First-principles data

Compound	Symmetry	Case	Functional	Result	experiment
SrCr2O4	P21/m	-	r2SCAN+U	compression modulus 149 GPa	-
RaRuCl6 (radium ruthenium chloride)	C2/c	-	r2SCAN+rVV10	magnitude of the Ru spin magnetic moment with spin-orbit coupling 1.29 μB	-
In3Al2Sb3As2	Cm	-2% biaxial strain in the (001) plane	hybrid DFT (HSE06)	lattice parameter a 14.27 Å; lattice constant b 4.298 Å; lattice parameter c 10.72 Å; mass density 5.228 g/cc; average nearest-neighbor distance ⟨dNN⟩ 2.569 Å; minimum first-shell coordination distance d_min of In 2.620 Å	-
MgMnGa4Se8 (magnesium manganese gallium selenide)	P-4	-	r2SCAN+rVV10	formation energy relative to the convex hull 0.0 meV atom⁻¹; atomization energy per atom 3.63 eV per atom; mass density 4.72 g/cc	-
HgCdMgSeTe2	P1	-	PBEsol0	maximum zone-centre phonon frequency ω_max of the modelled cell 275.1 cm-1	-
Ca3Ce2PaN6 (calcium cerium protactinium nitride)	C2/m	-	DFT (r2SCAN)	magnetic moment per atom 0.08 Bohr magnetons per atom	-
CaNi2P4 (calcium nickel phosphide)	Fddd	-	DFT (r2SCAN)	Ni 3d electron count per atom (filled states) 8.9; centre of gravity of the occupied Ni 3d states with respect to the Fermi energy -2.57 eV; P 3p electron count per atom (filled states) 3.7; centre of gravity of the occupied P 3p states with respect to the Fermi energy -4.88 eV	-
monoclinic Sn5Cu6	-	-	OFR2	lattice parameter a 10.969 Å; lattice constant b 7.245 Å; lattice parameter c 9.743 Å; β 98.45 deg	a = 11.022, b = 7.282, c = 9.827 Å (on the paper's own axes)